Computed values

Formula; Space group; System; Method; Result; observed
CaSc2Se4; No. 62; -; hybrid DFT (HSE06); theoretical band gap 1.75 eV; -
Ta2ZrC3; No. 139; -; rSCAN; electronic density of states near the Fermi level (within about 0.2 eV) 0.286 states/eV per atom; -
SrCu2O3; Cmmm; -; DFT (r2SCAN); "maximum local magnetic moment 0.51 Bohr magnetons; saturation magnetic polarisation Js 0.00 T; ferromagnetic stabilization energy relative to the lowest competing magnetic order -105 meV per magnetic atom"; -
marcasite-type RuP2; No. 58; -; PET-OMAD-S (machine-learned potential); bulk modulus B 182 GPa; -
PdSe2Br6; No. 12; -; rev-vdW-DF2; "volumetric mass density 4.20 g/cm3; signed distance to the hull of all other phases (positive above) 84 meV atom⁻¹"; -
Mo5B2Si; No. 140; -; vdW-DF2; theoretical band gap 0.00 eV; band gap 0 eV (Mo5SiB2 type (T2 phase), a metal, no gap)
Ga4P4Se3S13; P1; -; r2SCAN+rVV10; "DOS effective mass of electrons mde 1.97 m₀; lightest principal electron mass 0.76 m₀; heaviest principal electron mass 2.65 m₀; vertical energy gap from the conduction band edge to the next band up 0.16 eV; hole DOS mass 1.40 m₀; smallest principal effective mass of holes 0.98 m₀"; -
Be2MnO3; Pca21; -; r2SCAN+U+rVV10; volumetric mass density 3.87 g/cm3; -
MnCu4In; No. 216; -; DFT (r2SCAN); "volumetric mass density 8.53 g/cm3; signed distance to the hull of all other phases (positive above) -12 meV atom⁻¹; cohesive energy (E_coh) 3.59 eV/atom; N(EF) 0.30 per eV per atom"; -
KCuF3; No. 127; -; DFT (r2SCAN); "volumetric mass density 4.00 g/cm3; signed distance to the hull of all other phases (positive above) -32 meV atom⁻¹; cohesive energy (E_coh) 3.87 eV/atom"; -
EuRe2Si2; No. 139; -; DFT (r2SCAN); "volumetric mass density 10.95 g/cm3; signed distance to the hull of all other phases (positive above) 72 meV atom⁻¹; cohesive energy (E_coh) 5.70 eV/atom; N(EF) 0.78 per eV per atom"; -
Pd3InSnS2; R-3m; -; phonons alone in r2SCAN, at 300 K; r2SCAN electron mean free path at 300 K 4.0 nm; -
ordered Sn0.5Ge0.5 (0001) surface; No. 166; d_slab = 21.2 Å, hydrogen termination; DFT (r2SCAN); surface electron affinity 4.37 eV; -
BaTiSe3; No. 33; -; DFT (r2SCAN); heat of formation -1.76 eV/atom; -
WSSe; No. 164; two-dimensional crystal, 1L; r2SCAN+D3(BJ); cleavage energy Ecl 0.46 J m⁻²; -
HgGa2GeP4; No. 121; -; DFT (r2SCAN); heat of formation -0.26 eV/atom; -
HfNbC2; P4/mmm; -; DFT (PBE); bulk modulus B 271 GPa; -
AgTi3S6; No. 148; -; r2SCAN+rVV10, from the Fermi surface; directionally averaged Drude plasma energy 2.29 eV; -
cubic SrCl2; -; (001) biaxial strain, ε = +3%; DFT (PBEsol); "softest optical mode frequency at q = 0 (negative if unstable) 126.1 cm^-1; κl,avg (300 K) 1.742 W m-1 K-1; in-plane (⊥ c) lattice thermal conductivity at 300 K 1.718 W m-1 K-1; lattice thermal conductivity κL along c at 300 K 1.790 W m-1 K-1; mean phonon thermal conductivity κph at 300 K, excluding phonon-isotope scattering 1.749 W m-1 K-1"; unstrained SrCl2 (Fm-3m): thermal conductivity 2.2074 W/(m K) (ceramic, 299.01 K, 99% dense, hot pressed with 3 vol% TiO2, corrected for radiation and TiO2, radial heat flow), thermal conductivity 2.3 W/(m K) (300 K), thermal conductivity 2.2074 W/(m K) (ceramic, 299.01 K, hot pressed with 3 vol% TiO2, corrected for TiO2 and radiation, radial heat flow)
Ra2CdWO6; Fm-3m; -; hybrid DFT (HSE06); mean atomic volume 15.1 A^3/atom; -
KIrCl4F2; No. 15; -; DFT (r2SCAN); net spin moment 0.00 μB per atom; -
U2O5; No. 65; -; r2SCAN+rVV10; "maximum local magnetic moment 0.89 Bohr magnetons; saturation magnetic polarisation Js 0.00 T; ferromagnetic stabilization energy relative to the lowest competing magnetic order -15 meV per magnetic atom"; -
sulvanite-type Cu3TaS4; -; temperature: 300, bands: hse06, carriers: electrons, doping: 19; perturbation theory (r2SCAN); ε_inf specified in the AMSET settings 5.8; -
Nb4FeSi; No. 124; wavelength: 633, thickness: 200; DFT (r2SCAN); "CIELAB yellow-blue coordinate b* 2; C*ab 2; solar-weighted absorptance of a planar surface 39 %; luminous transmittance in daylight (200 nm film) 0.0 %; spectral width of the hyperbolic region 0.00 eV; 633 nm reflectivity contrast between light polarizations 3 points"; -
PbFeF7; No. 12; -; r2SCAN+U; "volumetric mass density 5.45 g/cm3; signed distance to the hull of all other phases (positive above) 30 meV atom⁻¹"; -
2H-WTe2; -; two-dimensional crystal, thickness of 4 layers; rev-vdW-DF2; cleavage energy Ecl 0.38 J m⁻²; -
ZnGa2Se4; No. 12; -; HSE06+D3; theoretical band gap 1.81 eV; "ZnGa2Se4 (phase not stated): band gap 2.2 eV (298 K, approximate; structure uncertain)"
SnGeSe2; Pmc21; -; rVV10; "unit cell dimension a 4.088 angstrom; lattice constant b 4.559 angstrom; c-axis lattice parameter 11.55 angstrom"; -
ordered Ge0.5Si0.5O2 (001) surface; No. 14; 9.4-Å-thick slab; PBE0@PBE; theoretical direct gap Eg,dir 5.147 eV; -
W2MoS6; No. 8; -; r2SCAN+D4; "minimum splitting between the top two valence bands near the VBM 0.58 eV; smallest principal effective mass of holes 0.77 m₀; mh* along the heaviest direction 0.84 m₀; splitting between the top two valence bands at the VBM 0.67 eV; average in-plane electron effective mass 0.41 m₀"; -
Cd2SbI; No. 122; -; r2SCAN+rVV10; "DOS effective mass of electrons mde 0.11 m₀; lightest principal electron mass 0.12 m₀; heaviest principal electron mass 0.12 m₀; vertical energy gap from the conduction band edge to the next band up 1.62 eV; hole DOS mass 2.75 m₀; smallest principal effective mass of holes 0.75 m₀"; -
Lu2IrPd; No. 225; -; DFT (PBEsol); "smallest principal value of the phonon-limited resistivity tensor at 300 K 5.88 uOhm cm; ratio of the resistivity along the least conductive direction to that along the most conductive 1.00; phonon-limited electrical resistivity at 77 K from the Ziman formula 1.20 uOhm cm; relative temperature coefficient of the electron-phonon resistivity, d(ln ρ)/dT, at 300 K 0.345 % per K; Drude transport lifetime τtr at T = 300 K 24.4 fs; plasma frequency (PBEsol) 5.84 eV"; -